formula & symmetry & theory & volume [Å³ per atom] & expt. \\
\hline
Ga1 Ru1 & C2/m, no. 12 & r2SCAN & 14 & Ga1 Ru1 (Pm-3m): volume 13.64 Å³/atom (diffraction) \\